Calculated properties

Task: estimate the PBE result for CrV2O6 (space group P42/mnm).
Answer: net magnetic moment μ 0.44 μ_B/atom

Task: estimate the r2SCAN, an upper bound result for monoclinic KTbGeS₄ (space group P2₁, monoclinic).
Answer: barrier height ΔE for switching the polarization from +P to −P 11.8 meV per atom

Task: estimate the r2SCAN+U result for trigonal Ca₂MnO₃ (space group P3̄m1, trigonal).
Answer: mass density 3.97 g/cm^3 and energy relative to competing phases 21 meV per atom

Q: What does HSEsol give for PbBr2 (space group Pbcn)?
A: The theoretical direct gap E_g^dir is 3.22 eV and the mass density is 5.58 g/cm^3.
When PbBr2 (Pnma) is measured, the optical gap is 3.93 eV (8 K, two-photon excitation spectroscopy). When PbBr2 (orthorhombic, Pnma) is measured, the density is 6.71 g/cm³ (calculated density, presumably from X-ray cell).